CrSnAsO₆ (P4₂nm) was studied in r2SCAN+U and HSE06 (remark: signs depend on the cell's orientation), where its piezoelectric coefficient e15 equals 0.00 C/m², its piezoelectric coefficient e31 equals -0.05 C/m² and its piezoelectric coefficient e33 equals 0.06 C/m².
Within r2SCAN+rVV10 with HSE06 band edges, Br on Cl's site in NbSe2Cl2 (P-1) (site 2i at 0.16 0.99 0.78, in the growth that favours it most) (remark: further charges may be stable) is found to have a defect formation energy ΔHD,q (q = 0, EF = EV) of 0.43 eV.
RhGa₂Al₆ (P6̄2m) was studied in r²SCAN, where its plasma frequency equals 6.76 eV, its vF,rms equals 11.3 ×10⁵ m/s, its interconnect figure of merit ρλ equals 12.6 ×10⁻¹⁶ Ω m², its lowest plasma frequency ωp equals 5.07 eV, its largest principal value of ωp equals 9.26 eV and its resistivity × MFP along the best axis equals 7.01 ×10⁻¹⁶ Ω m².
Cu₃MgScSe₄ (P4̄3m) was studied in r²SCAN, where its formation energy relative to the convex hull equals 96 meV/atom, its energy of cohesion equals 3.92 eV per atom and its theoretical density equals 4.86 g/cm3.
Rb₂LiRuCl₆ (P3̄m1) was studied in r2SCAN+rVV10, where its largest sphere-integrated spin magnetisation equals 0.73 μ_B.
BaCu (Pnma) was studied in r²SCAN, where its CIELAB lightness L* equals 79, its a* value equals -1, its CIELAB b* equals 12 and its CIELAB chroma equals 12.
Li7PuO6 (R3) was studied in r2SCAN+U, where its formation energy relative to the convex hull equals 27 meV/atom and its theoretical density equals 4.60 g/cm3.
Within r2SCAN+U, BaMn3(P2O7)2 (P21/c) is found to have a number of electrons in occupied 2p states per O atom of 5.1 and a mean energy of the filled oxygen 2p states measured from the valence band edge of -4.18 eV.
Hf3ZrSi2 (Fmm2) was studied in r²SCAN, where its spectral reflectance R(λ) at 450 nm equals 47 %, its spectral reflectance R(λ) at 550 nm equals 49 %, its spectral reflectance R(λ) at 633 nm equals 50 % and its spectral reflectance R(λ) at 650 nm equals 50 %.
MnCo2Si (Fm-3m) (on the lattice of MnRh2Si) was studied in r²SCAN, where its C12 equals 37.19 GPa, its C44 equals 67.41 GPa, its highest spin moment of any atom equals 3.489 μ_B, its Poisson's ratio (Voigt–Reuss–Hill average) equals 0.169, its polycrystalline longitudinal sound velocity equals 4.870 km s⁻¹ and its polycrystalline transverse sound velocity equals 3.073 km s⁻¹. Experiment gives unstrained MnCo2Si (L21, Fm-3m) an ordered moment of 3.6 μB (for Mn).
SrCu₂Te₂ (P3̄m1) was studied in r2SCAN+rVV10 shifted to the HSE06 gap, where its calculated absorption edge offset above Eg equals 0.56 eV, its threshold energy for direct absorption of 10 per micrometer equals 2.89 eV, its direct absorption coefficient at 589 nm equals 0.12 per μm and its maximum theoretical PV efficiency for a 0.5-micrometer-thick absorber (direct absorption only) equals 12.6 %.
Within r2SCAN+rVV10, the interface between Au(111) and rock salt-type TaC(110) is found to have a work of interfacial separation per unit area of 3.16 J/m^2, a min(W_sep, 2γ_metal) of 2.45 J/m^2, a θc of 0 deg and an interfacial distance of 2.19 angstrom.
Within r²SCAN, ordered ZnTe₀.₅S₀.₅ (Cm) is found to have a mean Zn on-site force constant of 94 N/m, a mean Te on-site force constant of 137 N/m and a mean S on-site force constant of 131 N/m.
Ti₆CrRh₅ (Cmmm) was studied in r²SCAN, where its average atomic basin volume of titanium from Bader analysis equals 9.7 Å³, its average atomic basin volume of chromium from Bader analysis equals 15.1 Å³ and its average atomic basin volume of rhodium from Bader analysis equals 20.2 Å³.
Within PET-OMat-S (machine-learned potential), hexagonal TaB₂ is found to have a K0 of 292 GPa. In the lab, it shows a bulk modulus of 336.3 GPa (AlB2-type hexagonal, powder, equation of state from high-pressure X-ray diffraction).
NbP2O7 (P21) was studied in r²SCAN, where its main component Vzz of the EFG tensor at Nb equals 9.97 ×10²¹ V/m², its ηQ(Nb) equals 0.26, its unsigned quadrupole coupling constant (QCC) of Nb equals 77.1 MHz and its highest-frequency Nb NQR line equals 12.8 MHz.
Within r²SCAN, Y₃PdCu₂ (P4/mmm) is found to have an absorption cross section per unit volume of a small sphere in water from 400 to 700 nm of 31 μm²/μm³ and an absorption cross section per unit volume of a small sphere in water from 700 to 1350 nm of 6.3 μm²/μm³.
Ca₅MnO₆ (C2/m) was studied in r2SCAN+U, where its main component Vzz of the EFG tensor at Mn equals -0.27 ×10²¹ V/m², its ηQ(Mn) equals 0.57, its unsigned quadrupole coupling constant (QCC) of Mn equals 2.17 MHz and its highest-frequency Mn NQR line equals 0.617 MHz.
Within r2SCAN+U+rVV10, KAgFe₂Br₈ (P3̄) is found to have a Curie–Weiss temperature of -75 K.
Ba4Mg2AsO5 (P1) (far pair) was studied in HSE, where its calculated width of the largest electronic gap close to EF equals 2.111 eV and its calculated electronic gap between occupied and empty levels equals 2.111 eV.
LaCu₂Si₂ (I4/mmm) was studied in r²SCAN, where its a-axis plasma energy equals 5.0 eV and its plasma frequency ωp along c equals 5.1 eV.
Within r²SCAN, Zr₃Rh₂IrGa₃ (P6̄2m) is found to have a 4d-projected local density of states at the Fermi level per eV per zirconium atom of 0.61, a 4d-projected local density of states at the Fermi level per eV per rhodium atom of 0.34, a 5d-projected local density of states at the Fermi level per eV per iridium atom of 0.58, a 4s-projected local density of states at the Fermi level per eV per gallium atom of 0.018 and a 4p-projected local density of states at the Fermi level per eV per gallium atom of 0.42.
Within vdW-DF2, ordered MgS₀.₅Se₀.₅ (P4̄m2) (-2.4% uniaxial strain along [001]) is found to have a calculated minimum direct band gap of 2.804 eV.
The Y_Ce defect in ceria (CeO₂) (Fm3̄m) (in the growth that favours it most) was studied in r2SCAN with HSE06 band edges (remark: further charges may be stable), where its defect formation energy ΔHD,q (q = +2, EF = EV) equals -0.47 eV, its defect formation energy ΔHD,q (q = +1, EF = EV) equals 0.37 eV and its defect formation energy ΔHD,q (q = -1, EF = EV) equals 2.16 eV.